Crystal & Space group & Case & experimental value & Functional & Remark & Result \\
\hline
NaCo(SO4)2 & C2/m & - & - & r²SCAN+U & - & hole mass along an axis tilted 12° from [10−1] 2.3 mₑ; effective hole mass parallel to b 3.2 mₑ; hole mass along an axis tilted 5° from [101] 15 mₑ \\
MgPtPd2 & P4/mmm & +1% biaxial strain in the (001) plane & - & PBEsol & - & atomic volume 15.0 Å³ per atom \\
PbSbO2I & Cmcm & - & - & r²SCAN shifted to the HSE06 gap & - & n_∞ 2.46; electronic dielectric constant 6.04; refractive index at a wavelength of 589 nm 2.61; optical birefringence (λ → ∞) 0.141; birefringence at 589 nm 0.165; direct absorption onset at α = 1 μm⁻¹ 3.18 eV \\
NiSn(BO3)2 & R-3 & (10-14) slab & - & r²SCAN+U & - & surface IP 7.04 eV \\
TiTaW2 & P-3m1 & - & - & r2SCAN & - & density of states N(E) averaged over approximately E_F ± 0.4 eV 0.982 states/eV per atom \\
Li3MnV4O12 & P1 & - & - & r²SCAN+U & - & hull distance 50 meV atom⁻¹; theoretical density 3.19 g/cm^3 \\
C7H7BO3 & C2/c & - & - & r²SCAN+rVV10 & - & hull distance 212 meV atom⁻¹; cohesive energy of the solid 5.23 eV atom⁻¹; theoretical density 1.48 g/cm^3 \\
melt-quenched amorphous (B2O3)0.341(SiO2)0.485(P2O5)0.174 & - & - & - & r²SCAN+rVV10 & a learned potential made the glass; the cells have voids & Cahill-Watson-Pohl minimum thermal conductivity at T = 300 K 0.93 W/m-K; high-temperature minimum thermal conductivity (Cahill model) 1.0 W/m-K; longitudinal acoustic (LA) sound velocity v_LA 4.84 km s⁻¹; transverse acoustic velocity 2.84 km s⁻¹ \\
Pb3SnSeTe3 & P4/mmm & (001)-plane biaxial strain: +2% & - & PET-OMat-S (machine-learned potential) & - & elastic strain energy 8.079 meV atom⁻¹; ⟨σ_∥⟩ (tension positive) 1.842 GPa \\
La6ScIn5 & P2/m & - & - & r2SCAN & - & elastic constant C46 7.8 GPa \\
RbCrVS3 & P21/m & - & - & r2SCAN & - & V_zz at the Rb nucleus -5.57 ×10²¹ V/m²; asymmetry parameter of the electric field gradient at Rb 0.64; Rb quadrupolar coupling constant C_Q (absolute value) 18.0 MHz; highest pure quadrupole resonance frequency of rubidium 9.59 MHz; V_zz at the Cr nucleus 2.22 ×10²¹ V/m²; asymmetry parameter of the electric field gradient at Cr 0.71 \\
β-GaN & - & gallium-site silicon, under the most favorable growth conditions for the defect & - & r²SCAN with HSE06 band edges & further charges may be stable & formation energy (E_F = E_g/2) -0.54 eV \\
AlO(OH) & Pmn21 & - & a = 2.83 Å (single crystal, 295 K, single-crystal X-ray diffraction, on the paper's own axes) & r2SCAN & - & unit cell dimension a 2.832 Å; b-axis length 4.226 Å; c-axis length 4.715 Å \\
Fm-3m Ag(100) on I4/mmm Rb2CaH4(001) & - & - & - & r²SCAN+rVV10 & - & minimum atom–atom distance between film and substrate 2.03 Å; potential step due to the interface dipole 2.96 eV \\
C3H12NNaO8P2 & P-1 & nitrogen vacancy, assuming phase equilibrium with the bulk decomposition products & - & r²SCAN+rVV10 with HSE06 band edges & further charges may be stable & formation energy (E_F = E_g/2) 0.22 eV \\
KH4C2PO6 & P21 & - & - & r2SCAN & - & index of refraction (polarization at polar angle 62° from z, azimuth 180° from x) 1.485; refractive index for light polarized along the b axis 1.528; index of refraction (polarization at polar angle 28° from z, azimuth 0° from x) 1.544 \\
Ti4Ta2C3Sb3 & C2/c & - & - & r2SCAN & - & DOS at E_F with SOC 0.50 per eV per atom \\
Y3PtAuAgIn3 & P3 & neutral antisite silver on the indium sublattice, supercell of 27 atoms & - & r²SCAN+SOC & doubtful & density of states N(E) averaged over approximately E_F ± 0.4 eV 0.439 states/eV per atom \\
trigonal SnSe2(0001)/monoclinic LaVO4(010) & - & - & - & r²SCAN+rVV10 & - & work per unit area to separate the interface into two free surfaces 0.291 J m-2; minimum atom–atom distance between film and substrate 2.88 Å; potential step due to the interface dipole -0.0411 eV \\
Hf9Si8N16 & P31m & without spin polarization & - & r2SCAN & - & formation energy -1.40 eV atom⁻¹ \\
Na3ZrV2S6 & C2/m & - & - & r2SCAN & - & formation energy -1.53 eV atom⁻¹ \\
Pt2In14Ga3O8F15 & R-3 & - & - & r2SCAN & - & average partial charge on platinum by Bader partitioning -1.37 e; average partial charge on indium by Bader partitioning 1.37 e; average partial charge on gallium by Bader partitioning 2.01 e; average partial charge on oxygen by Bader partitioning -1.32 e; average partial charge on fluorine by Bader partitioning -0.80 e \\
WNiP2 & P63/mmc & neutral nickel vacancy, Ni-rich & - & r2SCAN & - & defect formation energy 1.02 eV \\
cubic AlAs(110)/tetragonal BaSrTi2O6(100) [perovskite (110)] & - & - & - & r²SCAN+rVV10 & - & work per unit area to separate the interface into two free surfaces 1.61 J m-2; minimum atom–atom distance between film and substrate 1.81 Å; potential step due to the interface dipole 1.87 eV \\
Hg2PdF4 & Immm & - & - & HSE06 & - & computed minimum vertical gap between the valence and conduction bands 2.98 eV; computed band gap in the presence of spin-orbit coupling 2.90 eV; computed smallest same-k valence-to-conduction gap with SOC 2.98 eV \\
FeRu6Al5 & Cmmm & - & - & r2SCAN & - & DOS at E_F 0.65 per eV per atom \\
Mn3Ni9Ga4 & P4/mmm & - & - & r2SCAN & - & magnetization 0.95 T; DOS spin polarization at E_F 0.0 % \\
ordered Ag2HgSnSe1.5S2.5 & P1 & - & - & SevenNet-0 (machine-learned potential) & - & aggregate shear-wave velocity V_S 1.257 km s⁻¹; θ_D from elastic constants 141.4 K \\
Ag8Cu & P-3m1 & - & - & PBEsol & - & atomic volume 16.1 Å³ per atom \\
CuMg2InS4 & Pmn21 & - & - & HSE06 & - & computed minimum vertical gap between the valence and conduction bands 2.44 eV; computed band gap in the presence of spin-orbit coupling 2.43 eV \\
melt-quenched amorphous (Al2O3)0.624(SiO2)0.291(Sc2O3)0.085 & - & - & - & r2SCAN & a learned potential made the glass & energy of formation -3.137 eV atom⁻¹ \\
Tb2Fe12P7 & Pm & - & - & r2SCAN & - & total moment (4f moments not included) 4.16 μB per formula unit; magnetisation excluding the 4f contribution 0.18 T; spin polarization P at E_F (%, excl. 4f moments) -15 \\